formula & space group & case & functional & remark & result & experiment \\
\hline
BaFe2Ge2 & I4/mmm & - & r2SCAN & - & E_f -0.2 eV atom⁻¹ & - \\
Cs3Ag2O4 & Cmcm & - & r2SCAN+rVV10 & - & theoretical E_gap 0.8 eV & - \\
B1 strontia & - & (111)-plane biaxial strain: -1% & PBEsol+D3(BJ) & doubtful & hole effective mass (harmonic mean over directions) 0.806 m0 & - \\
trilithium niobate & P2/c & - & HSE06 & - & volume 9 Å³ per atom & Li3NbO4 (C2/m): volume = 9.48 Å³/atom (300 K, diffraction) \\
beryllium & P6_3/mmc & under an applied pressure of 2.5 GPa & PBE+D3 & without LO-TO splitting & highest optical phonon frequency at Γ 745 1/cm & - \\
ordered Ba0.25Sr0.5Ca0.25 & Fm-3m & - & r2SCAN & - & density ρ 2.72 g/cc; DOS at the Fermi level 0.88 per eV per atom & - \\
1:1 nickel phyllosilicate & P31m & - & r2SCAN+rVV10 & - & density ρ 3.65 g/cc; formation energy ΔEcp relative to the most competing phases -24 meV/atom; cohesive energy 5.11 eV atom⁻¹ & - \\
Li2Pt3Cu & P6_3/mmc & - & r2SCAN & - & volume 14 Å³ per atom & - \\